According to linear response in r2SCAN, PbSeTh (P4/nmm) has an electron-phonon mass enhancement parameter λ at the r2SCAN level of 0.22.
According to PBEsol, BaBrF (P4/nmm) (on the lattice of BaFCl) has a direction-averaged hole mass mh (harmonic mean) of 0.994 m₀.
According to r2SCAN+rVV10, from the optical spectrum, BaBi3 (Pm-3m) has a plasma frequency of the Drude term of 6.28 eV.
According to HSE06, MnO6SrTe (P312) has a calculated Eg^dir of 4.37 eV.
At the SevenNet-0 (machine-learned potential) level, CuTaW2 (P4mm) (remark: without LO-TO splitting) shows a top zone-centre optical mode of 174 cm^-1.
At the r2SCAN+rVV10 level, Cl2GaInO2 (P2/c) shows a formation energy from the elements of -1.75 eV per atom.
In the lab, Mg (P63/mmc) at ambient pressure shows a volume of 23.79 Å³/atom (diffraction). At the RPBE level, hexagonal close-packed Mg (at 2 GPa) shows an average volume per atom of 22.3 Å³ per atom.
At the r2SCAN, from the optical spectrum level, Al2B9Th2 (I4/mmm) shows a plasma frequency of the Drude term of 4.59 eV.
Experiment gives BrCu (F-43m) an optical gap of 2.97 eV (the lowest exciton, extrapolated to 0 K). According to HSEsol, rock-salt BrCu has a calculated Eg of 1.82 eV.
According to HSEsol, BaCdSb2 (I4/mmm) has a calculated Eg of 0.00 eV.
According to PBE, O3PbSr (Cmcm) (remark: doubtful) has a direction-averaged hole mass mh (harmonic mean) of 1.847 m₀.
According to r2SCAN+U+rVV10, KNaMn2O4 (Pm) has a formation energy from the elements of -1.97 eV per atom.
At the r2SCAN level, NbOsSb (F-43m) shows an average volume per atom of 19.9 Å³ per atom.
According to LDA, a 2D sheet of SSeZr (R3m) (1 layer) has an energy of cleavage of 0.27 J/m2.
According to PBEsol, B4HfTa (Immm) (wavelength: 633, thickness: 10) has a CIELAB yellow-blue coordinate b* of 11, a CIE 1976 a,b chroma of 11, a flat-surface absorptance averaged over the solar spectrum of 34 %, a T_vis (daylight, 10 nm thick film) of 31 %, a bandwidth of hyperbolic dispersion of 0.00 eV and a polarised reflectance contrast ΔR at 633 nm of 4 points.
At the r2SCAN level, Ga7Li2 (C2/m) shows a formation energy from the elements of -0.23 eV per atom.
According to HSE06, LiLuO2 (P2/m) has a formation energy from the elements of -2.94 eV per atom.
At the r2SCAN+rVV10 level, B2BaMgO5 (C2) (remark: without LO-TO splitting) shows a top zone-centre optical mode of 1378 cm^-1.
At the r2SCAN+rVV10 level, CrSeI (F-43m) shows a ρ_calc of 5.31 g/cm^3 and an E_coh per atom of 3.36 eV per atom.
According to PBEsol, In2O6SrTi (R32) (remark: doubtful) has a direction-averaged hole mass mh (harmonic mean) of 1.912 m₀.
At the PBEsol level, Be3Pd2Sc (P6/mmm) shows a formation energy from the elements of -0.53 eV per atom.
At the the RPA on the volume (on PBEsol's orbitals) level, Be2MoN4Zn (Pmn2_1) shows a V0 (RPA) of 9.96 Å³ per atom.
At the Boltzmann equation in PBEsol level, KIrSeS (P3m1) (temperature: 300) shows a PBEsol-BTE ⟨κ_lat⟩ at 300 K of 11.16 W m⁻¹ K⁻¹.
At the PBE level, Al2IrRh (P4/mmm) (1 + 1 superlattice) shows a N(E) within ~0.4 eV of EF of 0.269 states/eV per atom.